Calculated properties

- trigonal YScInN3 [#156]: PET-OMat-S+D3(BJ) (machine-learned potential) VRH shear modulus G 101.5 GPa, Hill Young's modulus EH 255.4 GPa, elastic stiffness coefficient c11 338.6 GPa, elastic stiffness coefficient c12 108.3 GPa, elastic stiffness coefficient c13 93.46 GPa, elastic stiffness coefficient c33 320.7 GPa
- 3R delafossite YCuO2: PBEsol VRH shear modulus G 35.08 GPa, Hill Young's modulus EH 96.41 GPa, elastic stiffness coefficient c11 189.3 GPa, elastic stiffness coefficient c12 68.51 GPa, elastic stiffness coefficient c13 94.80 GPa, elastic stiffness coefficient c33 288.4 GPa
- monoclinic Mg3ZnO4 [#8]: PBEsol VRH shear modulus G 43.51 GPa, Hill Young's modulus EH 117.0 GPa, maximum phonon frequency at Γ (simulation cell) 542.0 cm-1, E_mix (ref. ZnO and MgO, both P63mc) -4.841 meV atom⁻¹, Poisson's ratio from the Hill-averaged bulk and shear moduli 0.345, longitudinal sound speed in the polycrystalline material 7.204 km/s
- wurtzite AlN, at 8 GPa: PBEsol VRH shear modulus G 120.4 GPa, Hill Young's modulus EH 307.9 GPa, elastic stiffness coefficient c11 412.5 GPa, elastic stiffness coefficient c12 168.8 GPa, elastic stiffness coefficient c13 137.6 GPa; vs experiment: AlN (P63mc) at ambient pressure: shear modulus = 130 GPa (polycrystal, ultrasonic), Young's modulus = 320 GPa (ceramic, hot isostatically pressed); AlN (wurtzite, P63mc) at ambient pressure: C11 = 390 GPa, C12 = 140 GPa (300 K), C13 = 99 GPa (298 K)